Calculations on Ba2Al (I4/mmm) with r²SCAN yield a DOS within ~0.4 eV of EF of 0.833 states/eV per atom.

With RS-DDH, we obtain for Mg3Cd3Se2Te4 (#156) ((0001) plane strained biaxially by +1%) a calculated electronic band gap of 1.99 eV.

With r²SCAN, we obtain for the (21-30) surface of K2In7 (#164) a γ_surf of 0.38 J/m2.

Calculations on Pd8Cu2Sb (C2/m) with r²SCAN yield a real part of the dielectric function at 633 nm of -8.7 and an imaginary relative permittivity (2nk) at 633 nm of 20.

Calculations on ThCd2 (#191) with r²SCAN yield a worst-axis resistivity scaling figure of merit ρ0 × λ of 23.6 ×10⁻¹⁶ Ω m².

Experiment gives La2TeO6 (P212121) a band gap of 4.3 eV (powder, diffuse reflectance) and an optical gap of 4.3 eV (roughly, at an unstated temperature, from a diffuse-reflectance Tauc plot, on a powder). With HSE, we obtain for La2TeO6 (#19) a calculated smallest direct gap of 5.10 eV, a calculated band gap with SOC of 5.01 eV and a calculated smallest same-k valence-to-conduction gap with SOC of 5.09 eV.

With r²SCAN+rVV10, we obtain for a-Zn0.63Sn0.22In0.15O1.295 (remark: a learned potential made the glass) a vibrational specific heat (harmonic, T = 100 K) of 0.199 J/g·K, a vibrational specific heat (harmonic, T = 150 K) of 0.286 J/g·K, a vibrational specific heat (harmonic, T = 200 K) of 0.351 J/g·K, a vibrational specific heat (harmonic, T = 250 K) of 0.398 J/g·K, a vibrational specific heat (harmonic, T = 300 K) of 0.432 J/g·K and a vibrational specific heat (harmonic, T = 400 K) of 0.473 J/g·K.

Calculations on PdCuAl2 (#225) with r²SCAN yield a ΔEf of -0.57 eV/atom.

Calculations on FeSb(P2O7)2 (#33) with r²SCAN+U yield a net magnetic moment μ of 0.00 μB per atom.

Calculations on p-type carriers in In2(C2O4)(SeO3)2·4H2O (#2) with HSE06+SOC yield a S at carrier concentration 1e+18 cm⁻³ and T = 300 K of 640 μV K⁻¹, a S at carrier concentration 1e+19 cm⁻³ and T = 300 K of 442 μV K⁻¹, a S at carrier concentration 1e+20 cm⁻³ and T = 300 K of 246 μV K⁻¹ and a S at carrier concentration 1e+21 cm⁻³ and T = 300 K of 77 μV K⁻¹.

Calculations on SmCoGe2 (Cmcm) with r²SCAN yield a ħω_p (intraband, unscreened) of 4.51 eV, a lowest principal unscreened plasma frequency of 2.73 eV, a lowest plasmon energy ħω_pl of 16.36 eV, an opaque-surface solar absorptance α_sol of 48 %, a daylight transmittance of a 10 nm film of 36 % and a hyperbolic bandwidth of 0.00 eV.

With r²SCAN, we obtain for Ni9Ga2Sb (#123) a mean Bader atomic volume of nickel of 11.2 Å³, a mean Bader atomic volume of gallium of 11.1 Å³ and a mean Bader atomic volume of antimony of 15.7 Å³.

With r²SCAN with HSE06 band edges, we obtain for a Ba vacancy in Ba2Bi2O7 (#74) (4c position, (x, y, z) = (0.25, 0.25, 0.25), μi fixed by equilibrium with the crystal's decomposition products) a defect formation energy E^f for a mid-gap Fermi level of 1.55 eV.

With r²SCAN+rVV10, we obtain for the (1 0 0) surface of MgTe (#216) a γ_surf of 0.64 J/m2.

Experiment gives Nd2SiO5 (P21/c) a thermal conductivity of 2.26 W/(m K) (polycrystal, 295 K, hot disk). With HSE, we obtain for X1-Nd2SiO5 (temperature: 300) a HSE06 BTE lattice thermal conductivity κL in the best-conducting direction at 300 K of 4.00 W m⁻¹ K⁻¹, an isotropic average of κl at 300 K in the absence of isotopic disorder (HSE06 Boltzmann transport calculation) of 3.41 W m⁻¹ K⁻¹, a four-phonon scattering fraction for heat-carrying phonons at 300 K (BTE, HSE06) of 5.2 %, a Λ50 at 300 K (phonon BTE, HSE06) of 34.1 nm, an aa component of the lattice thermal conductivity tensor at 300 K (phonon Boltzmann equation, DFT-HSE06) of 3.37 W m⁻¹ K⁻¹ and a κ_lat along the b axis at 300 K from the phonon Boltzmann equation in HSE06 of 2.82 W m⁻¹ K⁻¹.

With r²SCAN+U+rVV10, we obtain for HoCoFeCl7 (#5) a volume of 22.6 Å³/atom.

Calculations on AcTcO4Br (C2/m) with r²SCAN yield an E_coh of 5.49 eV/atom, a density ρ of 5.25 g/cm³ and a formation energy per atom including spin-orbit coupling of -2.271 eV/atom.

With r²SCAN+rVV10 and r²SCAN, we obtain for ZnGa2Te2Se2 (#1) (remark: signs depend on the cell's orientation) a piezoelectric coefficient e31 of 0.02 C m⁻², a piezoelectric coefficient e32 of -0.02 C m⁻², a piezoelectric coefficient e33 of 0.00 C m⁻², a piezoelectric coefficient e34 of 0.03 C m⁻², a piezoelectric coefficient e35 of 0.03 C m⁻² and a piezoelectric coefficient e36 of -0.07 C m⁻².

Calculations on a wolframite-type zinc tungstate (010)/silica(001) [I-42d] junction with r²SCAN+rVV10 with HSE06 band edges yield a VBO (film − the substrate) of -0.06 eV and a CBO (film − the substrate) of -3.54 eV.

With r²SCAN, we obtain for LaPdGe (P-6m2) a La 5d PDOS per atom integrated over occupied states of 2.0, a centroid of the occupied La 5d PDOS (EF = 0) of -2.45 eV, a La 4f PDOS per atom integrated over occupied states of 0.2, a centroid of the occupied La 4f PDOS (EF = 0) of -1.60 eV, a Pd 4d PDOS per atom integrated over occupied states of 9.2 and a centroid of the occupied Pd 4d PDOS (EF = 0) of -3.19 eV.

Calculations on the (1 0 0) surface of Ir8Rh (#139) (slab thickness = 8.1 Å) with HISS yield a work function φ of 4.59 eV.

Measurements on Ca3NBi (Pm-3m) find a volume of 23.36 Å³/atom (diffraction). With PET-OMAD-S (machine-learned potential), we obtain for antiperovskite Ca3NBi (#221) a volume of 22.7 Å³/atom.

Calculations on C4H8B8N2 (#15) with r²SCAN+rVV10 yield a stiffness coefficient c44 of 5.5 GPa, a stiffness coefficient c55 of 9.3 GPa, a stiffness coefficient c66 of 6.1 GPa, a stiffness coefficient c15 of 0.7 GPa, a stiffness coefficient c25 of -3.0 GPa and a stiffness coefficient c35 of 3.4 GPa.

Calculations on DyMnB4 (#55) with r²SCAN yield an ωp of 1.69 eV, a root-mean-square Fermi velocity of 2.05 ×10⁵ m/s, a ρλ of 38.6 ×10⁻¹⁶ Ω m², an ωp,min of 1.36 eV, a Drude plasma energy (maximum over directions) of 1.92 eV and a ρλ product along the best axis of 31.0 ×10⁻¹⁶ Ω m².